formula	space group	system	method	remark	result	measured
Ce₆B₂C₃Br₃	P2/m	-	DFT (r2SCAN)	-	Ce 5d PDOS at E_F (states/eV/Ce atom) 0.38; Ce 4f PDOS at E_F (states/eV/Ce atom) 0.55; B 2p PDOS at E_F (states/eV/B atom) 0.16; C 2p PDOS at E_F (states/eV/C atom) 0.054; Br 4p PDOS at E_F (states/eV/Br atom) 0.019	-
Cu with Cl in solid solution (500 K)	-	-	DFT (r2SCAN)	-	grain boundary segregation free energy -1.10 eV; strongest segregation energy -1.34 eV; excess volume per solute atom 8.57 Å3	-
Na₃FePd₂O₆	P1̄	-	hybrid DFT (HSE06)	-	calculated energy gap 2.1 eV	-
Fm-3m BaS(100) on P42/mnm ZnF2(110)	-	-	r2SCAN+rVV10 with HSE06 band edges	-	valence band lineup (BaS measured from ZnF₂) 4.43 eV; conduction band lineup (BaS measured from ZnF₂) 1.34 eV	-
LuFe₂B₂	I4/mmm	-	DFT (r2SCAN)	-	reflectivity (450 nm) 51 %; reflectivity (550 nm) 56 %; reflectivity (633 nm) 54 %; reflectivity (650 nm) 54 %	-
Fe₂GeP	P2₁/c	-	hybrid DFT (HSE06)	-	calculated energy gap 0.0 eV	-
YZnIn	C2/m	-	PET-OMAD-S (machine-learned potential)	-	formation enthalpy -0.5 eV per atom	-
BaZn₂F₇	Cmmm	-	DFT (r2SCAN)	-	real permittivity ε′ at 633 nm 0.82; imaginary permittivity ε″ at 633 nm 0.78	-
BeSn₂O₅	Cmcm	-	hybrid DFT (HSE06)	-	calculated minimum direct band gap 3.91 eV; D_calc 5.83 g/cc; decomposition energy (negative if stable) 171 meV per atom	-
body-centered cubic metallic lithium	-	-	revPBE	-	aggregate shear modulus 4.52 GPa; aggregate Young's modulus 12.1 GPa; polycrystalline Poisson's ratio ν 0.344; elastic stiffness c11 14.2 GPa; elastic stiffness c12 12.4 GPa; elastic stiffness c13 12.4 GPa	shear modulus = 4.3 GPa (bcc), Young's modulus = 10.7 GPa (298 K, Hill average of elastic constants measured by nanoindentation), Poisson's ratio = 0.359 (bcc), C11 = 13.5 GPa (bcc, 298 K), C12 = 11.44 GPa (bcc, single crystal, 298 K)
Co₄Ga₃Al	R3̄m	-	DFT (PBEsol)	without LO-TO splitting	highest optical phonon frequency at Γ 337 cm⁻¹	-
Nb2CS MAX phase	P63/mmc	dilute Sn solute	DFT (r2SCAN)	it replaces S	enthalpy of solution at saturation 1.47 eV; misfit volume ΔV 7.9 Å³ per solute atom	-
InSe3	P1	-	r2SCAN+rVV10	-	minimum interlayer atom–atom distance 3.47 Å	-
Cr₄ZnGaC₂	P6̄m2	-	DFT (r2SCAN)	-	Curie–Weiss θ -564 K	-
Ba₂AgInP₂F₂	P4̄m2	-	hybrid DFT (HSE06)	-	calculated minimum direct band gap 1.02 eV; D_calc 5.62 g/cc; decomposition energy (negative if stable) 7 meV per atom	-
Cs₂CdSn₃Se₈	P2₁2₁2₁	-	B3LYP	it relaxed far from the starting structure	formation enthalpy -0.8 eV per atom	-
La₆GaSb₂	P6̄2m	-	r2SCAN+rVV10	-	first-neighbor distance r(La–Ga) 3.12 Å; first-neighbor distance r(La–Sb) 3.33 Å	-
KAuO2	Cmcm	-	DFT (PBEsol)	-	formation enthalpy -0.9 eV per atom	-
KPb2P5O15	Pc	-	DFT (r2SCAN)	-	D_calc 4.37 g/cc	-
cubic Rb₃AuO(110)/cubic InAs(110) stack	-	-	r2SCAN+rVV10	-	work of separation 0.31 J m-2; smallest cross-interface atomic separation 3.47 Å; interface dipole barrier -2.65 eV	-
Sc₅Ag₄In	P4/mmm	+1.5% biaxial strain in the (001) plane	DFT (r2SCAN)	-	out-of-plane strain normal to (001) -1.852 %	-
ferroelectric caesium dihydrogen phosphate	-	-	DFT (r2SCAN)	-	peak center of the strongest Raman line 2948 cm⁻¹; integrated intensity of the strongest Raman line as a percentage of the total 27; absolute Raman scattering efficiency of the strongest line 48 ×10⁻⁹ per cm per sr; total Raman scattering efficiency S 180 ×10⁻⁹ per cm per sr; average electronic permittivity ε_el 2.31	-
Tl2AgNpS4	P2/m	-	DFT (r2SCAN)	-	first-neighbor distance r(Np–S) 2.55 Å; first-neighbor distance r(Ag–S) 2.66 Å; first-neighbor distance r(Tl–S) 3.09 Å	-
Hg₅S₂Se₂Te	R3m	-	DFT (PBEsol)	-	lowest Γ-point phonon frequency excluding acoustic modes (imaginary reported as negative) 14.85 cm⁻¹	-
BiAlAsO₆	P3̄1c	-	r2SCAN with spin–orbit coupling	The undoped crystal's own electrons and holes change the coefficient by 10 μV/K or more up to 10²¹ per cm³ at 300 K, up to 10²¹ at 600 K and up to 10²¹ at 900 K, and the second set's often at heavier doping and lower temperature too. Those values hang on the overlap, and on giving electrons and holes the same relaxation time. r2SCAN can close a real gap. HSE06 gives these bands no gap	undoped Seebeck coefficient at 300 K 3 μV/K; undoped Seebeck coefficient at 600 K 6 μV/K; undoped Seebeck coefficient at 900 K 12 μV/K	-
H-type lanthanum pyrosilicate	P1̄	O-site vacancy (V_O), site 2i at 0.06 0.98 0.15, in the growth that favours it most	r2SCAN with HSE06 band edges	further charges may be stable	formation energy at the VBM for charge state +2 -5.01 eV; formation energy at the VBM for charge state +1 -2.40 eV; formation energy at the VBM for charge state 0 0.99 eV; formation energy at the VBM for charge state -1 6.90 eV; formation energy at the VBM for charge state -2 13.28 eV	-
AgAl₃	Pmmm	on the lattice of NiAl3	DFT (PBEsol)	-	lowest Γ-point phonon frequency excluding acoustic modes (imaginary reported as negative) 144.5 cm⁻¹	-
ZrTi8O6	P2/m	-	DFT (r2SCAN)	-	average volume per atom 12 Å³/atom	-
TiNbRh₂Pt₂Zn₂	C222	-	SevenNet-l3i5 (machine-learned potential)	-	average volume per atom 15 Å³/atom	-
melilite Sr₂CoGe₂O₇ (110) surface	-	outermost layer GeO, subsurface 2 O, from the bulk band edges	hybrid DFT (HSE06)	-	surface ionisation energy 5.8 eV	-
Y₂Co₆Al₃B	P6̄m2	-3% uniaxial strain along [0001], other dimensions held	DFT (PBEsol)	-	average nearest-neighbour interatomic distance 2.289 Å; shortest bond length from B to its first coordination sphere 2.081 Å; longest B–X distance (X = first-shell neighbor) 2.081 Å	-
Y2HfPt2	P4/mbm	-	DFT (r2SCAN)	-	reflectivity (450 nm) 50 %; reflectivity (550 nm) 55 %; reflectivity (633 nm) 55 %; reflectivity (650 nm) 54 %	-